Calculated properties

Mg1 O6 Pt1 Sr2 [R-3] was studied in HSE06 hybrid DFT, where its computed electronic band gap equals 0.44 eV.
As measured, CaTaO2N (alloy, Pnma) has a band gap of 2.44 eV. calcium tantalum oxynitride [Pmc21] (r²SCAN-relaxed geometry) was studied in LC-ωPBE, where its computed electronic band gap equals 7.62 eV.
Cu2 F8 Pd1 [C2/m] was studied in r2SCAN+U+rVV10, where its computed electronic band gap equals 1.94 eV.
Within r2SCAN meta-GGA, In3 Ir1 La1 [Pnma] is found to have a computed electronic band gap of 0.00 eV.
Within DFT (PBEsol), In1 S2 Sc1 [R3m] (ε_biax = -2.4% in the (0001) plane) is found to have a computed electronic band gap of 0.00 eV.
A sheet of Sn2GeSe6 (+1% biaxial strain in its plane) was studied in r2SCAN meta-GGA, where its computed electronic band gap equals 0.73 eV.
Within HSE06 hybrid DFT, Ba1 Rh1 S2 [Cmcm] is found to have a computed electronic band gap of 0.00 eV.
Within HSE06 hybrid DFT, C14H13BrO3 [P-1] is found to have a computed electronic band gap of 4.40 eV.
Within HSE06 hybrid DFT, Ge3SSeTe [Cm] is found to have a computed electronic band gap of 0.66 eV.
Hf1 Si1 V1 [P4/nmm] was studied in r2SCAN meta-GGA, where its computed electronic band gap equals 0.00 eV.
Within HSE12s, TiAg [Imma] is found to have a computed electronic band gap of 0.00 eV.
Within HSE06 hybrid DFT, F8 Ge1 Zn2 [C2/m] is found to have a computed electronic band gap of 6.38 eV.
Within HSE06 hybrid DFT, Cu1 Ga1 Hg2 Te4 [I-42m] is found to have a computed electronic band gap of 0.53 eV.
Within an optimally tuned hybrid with spin-orbit coupling, Cs2 Ge1 Te4 [Pnma] is found to have a computed electronic band gap of 1.38 eV.
Within r2SCAN meta-GGA, Ba1 F6 Zn2 [P-31m] is found to have a computed electronic band gap of 5.37 eV.
Within r2SCAN meta-GGA, N4 Ti2 Zr1 [Fd-3m] is found to have a computed electronic band gap of 0.45 eV.